{"compound": "orthorhombic silicon diarsenide", "method": "r2SCAN meta-GGA", "shear modulus [GPa]": 13, "Young's modulus [GPa]": 32}
{"compound": "orthorhombic Be₂BaSi₂O₇", "space_group": "Pnma, #62", "method": "r2SCAN meta-GGA", "shear modulus [GPa]": 65.9, "Young's modulus [GPa]": 160, "Poisson ratio": 0.21, "density [g/cm³]": 4.01, "hydrostatic bulk modulus [GPa]": 92.6, "universal anisotropy index": 0.11, "experiment": "Be2BaSi2O7 (barylite, Pna21): density = 4.038 g/cm³ (calculated from X-ray cell)"}
{"compound": "tetragonal IrScO₄", "space_group": "I4₁md, #109", "method": "r2SCAN meta-GGA", "shear modulus [GPa]": 80, "Young's modulus [GPa]": 214}
{"compound": "ThCr2Si2-type Co₂LaSi₂", "method": "r2SCAN meta-GGA", "shear modulus [GPa]": 74.9, "Young's modulus [GPa]": 183, "Poisson ratio": 0.22, "density [g/cm³]": 6.41, "hydrostatic bulk modulus [GPa]": 107, "universal anisotropy index": 0.86}
{"compound": "LiNb8O10", "space_group": "I41/amd", "method": "r2SCAN meta-GGA", "shear modulus [GPa]": 68, "Young's modulus [GPa]": 181}
{"compound": "orthorhombic Sn₆Fe₆Y", "space_group": "Immm, #71", "method": "r2SCAN meta-GGA", "shear modulus [GPa]": 65.1, "Young's modulus [GPa]": 161, "Poisson ratio": 0.24, "density [g/cm³]": 8.29, "hydrostatic bulk modulus [GPa]": 103, "universal anisotropy index": 0.27}
{"compound": "monoclinic Ag₂PtSc₈", "space_group": "C2/m, #12", "method": "r2SCAN meta-GGA", "shear modulus [GPa]": 36.5, "Young's modulus [GPa]": 94.6, "Poisson ratio": 0.30, "density [g/cm³]": 5.35, "hydrostatic bulk modulus [GPa]": 76.6, "universal anisotropy index": 0.48}
{"compound": "monoclinic lead(II) tellurate", "space_group": "C2/c, #15", "method": "r2SCAN meta-GGA", "shear modulus [GPa]": 66.8, "Young's modulus [GPa]": 163, "Poisson ratio": 0.22, "density [g/cm³]": 8.20, "hydrostatic bulk modulus [GPa]": 93.4, "universal anisotropy index": 1.4}
{"compound": "tetragonal BiSn₂In", "space_group": "P4/mmm, #123", "method": "r2SCAN+rVV10", "shear modulus [GPa]": 10.4, "Young's modulus [GPa]": 29.3, "Poisson ratio": 0.40, "density [g/cm³]": 8.41, "hydrostatic bulk modulus [GPa]": 49.2, "universal anisotropy index": 1.6}
{"compound": "rhombohedral rubidium iodate", "space_group": "R3m, #160", "method": "r2SCAN meta-GGA", "shear modulus [GPa]": 16.7, "Young's modulus [GPa]": 41.3, "Poisson ratio": 0.24, "density [g/cm³]": 4.61, "hydrostatic bulk modulus [GPa]": 26.2, "universal anisotropy index": 0.16, "experiment": "density = 4.471 g/cm³ (305 K)"}
{"compound": "orthorhombic GaNa₅F₈", "space_group": "Cmmm, #65", "method": "r2SCAN meta-GGA", "shear modulus [GPa]": 22, "Young's modulus [GPa]": 56}
{"compound": "orthorhombic MnMgB₄", "space_group": "Cmmm, #65", "method": "r2SCAN meta-GGA", "shear modulus [GPa]": 169, "Young's modulus [GPa]": 392, "Poisson ratio": 0.16, "density [g/cm³]": 3.90, "hydrostatic bulk modulus [GPa]": 192, "universal anisotropy index": 0.21}
{"compound": "tetragonal Tl₂SeBr₆", "space_group": "I4/m, #87", "method": "r2SCAN+rVV10", "shear modulus [GPa]": 6.8, "Young's modulus [GPa]": 18.6, "Poisson ratio": 0.36, "density [g/cm³]": 5.89, "hydrostatic bulk modulus [GPa]": 22.3, "universal anisotropy index": 1.2}
{"compound": "trigonal PdMn₂O₆", "space_group": "P3̄1m, #162", "method": "r2SCAN+U+rVV10", "shear modulus [GPa]": 49.6, "Young's modulus [GPa]": 123, "Poisson ratio": 0.23, "density [g/cm³]": 5.36, "hydrostatic bulk modulus [GPa]": 43.1, "universal anisotropy index": 12}
{"compound": "orthorhombic In₂Zr₃Sc₃", "space_group": "Pmmm, #47", "method": "r2SCAN meta-GGA", "shear modulus [GPa]": 46.6, "Young's modulus [GPa]": 116, "Poisson ratio": 0.25, "density [g/cm³]": 5.84, "hydrostatic bulk modulus [GPa]": 78.0, "universal anisotropy index": 0.71}
{"compound": "tetragonal Al₈Pd₄Sr", "space_group": "I4/mmm, #139", "method": "r2SCAN+rVV10", "shear modulus [GPa]": 75, "Young's modulus [GPa]": 186}
{"compound": "tetragonal Y₄La₂Ge₃O₂", "space_group": "I4/mmm, #139", "method": "r2SCAN meta-GGA", "shear modulus [GPa]": 49.4, "Young's modulus [GPa]": 124, "Poisson ratio": 0.25, "density [g/cm³]": 5.72, "hydrostatic bulk modulus [GPa]": 81.8, "universal anisotropy index": 0.41}
{"compound": "hexagonal Bi₂Zr₆As", "space_group": "P6̄2m, #189", "method": "r2SCAN meta-GGA", "shear modulus [GPa]": 48.1, "Young's modulus [GPa]": 126, "Poisson ratio": 0.31, "density [g/cm³]": 8.51, "hydrostatic bulk modulus [GPa]": 112, "universal anisotropy index": 0.24}
{"compound": "hexagonal thorium disilicide", "space_group": "P6/mmm, #191", "method": "r2SCAN meta-GGA", "shear modulus [GPa]": 51, "Young's modulus [GPa]": 133}
{"compound": "tetragonal Cu₃SbTe₄", "space_group": "I4̄2m, #121", "method": "r2SCAN+rVV10", "shear modulus [GPa]": 21.0, "Young's modulus [GPa]": 56.1, "Poisson ratio": 0.34, "density [g/cm³]": 6.23, "hydrostatic bulk modulus [GPa]": 57.1, "universal anisotropy index": 0.60}
{"compound": "orthorhombic In₂Ag₃La", "space_group": "Cmmm, #65", "method": "r2SCAN meta-GGA", "shear modulus [GPa]": 34.5, "Young's modulus [GPa]": 90.1, "Poisson ratio": 0.31, "density [g/cm³]": 8.45, "hydrostatic bulk modulus [GPa]": 77.0, "universal anisotropy index": 0.11}
{"compound": "Sr2ScPt4Al3", "space_group": "P-4m2", "method": "r2SCAN meta-GGA", "shear modulus [GPa]": 26.5, "Young's modulus [GPa]": 72.8, "Poisson ratio": 0.37, "density [g/cm³]": 8.75, "hydrostatic bulk modulus [GPa]": 96.4, "universal anisotropy index": 0.62}
{"compound": "tetragonal IrNiCa₂N₂", "space_group": "P4₂/mnm, #136", "method": "r2SCAN meta-GGA", "shear modulus [GPa]": 59.6, "Young's modulus [GPa]": 154, "Poisson ratio": 0.29, "density [g/cm³]": 6.37, "hydrostatic bulk modulus [GPa]": 107, "universal anisotropy index": 2.3}
{"compound": "tetragonal Pt₃CoFe₄", "space_group": "I4/mmm, #139", "method": "r2SCAN meta-GGA", "shear modulus [GPa]": 64.5, "Young's modulus [GPa]": 175, "Poisson ratio": 0.36, "density [g/cm³]": 13.5, "hydrostatic bulk modulus [GPa]": 203, "universal anisotropy index": 0.45}
{"compound": "rhombohedral AlFe₁₄CrTi₆Si₆", "space_group": "R3̄, #148", "method": "r2SCAN meta-GGA", "shear modulus [GPa]": 168, "Young's modulus [GPa]": 412}
{"compound": "Ca2HfTiP4", "space_group": "P2/m", "method": "r2SCAN meta-GGA", "shear modulus [GPa]": 58.5, "Young's modulus [GPa]": 143, "Poisson ratio": 0.23, "density [g/cm³]": 4.43, "hydrostatic bulk modulus [GPa]": 87.6, "universal anisotropy index": 0.64}
{"compound": "tetragonal Zn₈Co₄La", "space_group": "I4/mmm, #139", "method": "r2SCAN meta-GGA", "shear modulus [GPa]": 36.9, "Young's modulus [GPa]": 99.0, "Poisson ratio": 0.34, "density [g/cm³]": 7.90, "hydrostatic bulk modulus [GPa]": 105, "universal anisotropy index": 2.4}
{"compound": "YPd4Si", "space_group": "Cmmm", "method": "r2SCAN meta-GGA", "shear modulus [GPa]": 44.0, "Young's modulus [GPa]": 121, "Poisson ratio": 0.37, "density [g/cm³]": 8.88, "hydrostatic bulk modulus [GPa]": 155, "universal anisotropy index": 1.7}
{"compound": "orthorhombic germanium diarsenide", "space_group": "Pnma, #62", "method": "r2SCAN+rVV10", "shear modulus [GPa]": 16, "Young's modulus [GPa]": 40}
{"compound": "Ba2LaZn2TaO8", "space_group": "P4/mmm", "method": "r2SCAN meta-GGA", "shear modulus [GPa]": 78.1, "Young's modulus [GPa]": 199, "Poisson ratio": 0.28, "density [g/cm³]": 7.35, "hydrostatic bulk modulus [GPa]": 146, "universal anisotropy index": 0.33}
{"compound": "PbS", "space_group": "P21/m", "method": "r2SCAN+rVV10", "shear modulus [GPa]": 11.0, "Young's modulus [GPa]": 28.9, "Poisson ratio": 0.32, "density [g/cm³]": 6.82, "hydrostatic bulk modulus [GPa]": 25.9, "universal anisotropy index": 4.7, "experiment": "PbS (Fm-3m): shear modulus = 31.9 GPa (295 K, Voigt-Reuss-Hill average of measured elastic constants); PbS (galena, Fm-3m): Young's modulus = 71.5 GPa, Poisson's ratio = 0.28 (isotropic mean value for mineral), density = 7.58 g/cm³ (specific gravity), bulk modulus = 59.3 GPa"}
{"compound": "Ho(TeO3)Cl", "space_group": "Pnma", "method": "r2SCAN meta-GGA", "shear modulus [GPa]": 21.2, "Young's modulus [GPa]": 55.1, "Poisson ratio": 0.30, "density [g/cm³]": 5.40, "hydrostatic bulk modulus [GPa]": 37.1, "universal anisotropy index": 5.6}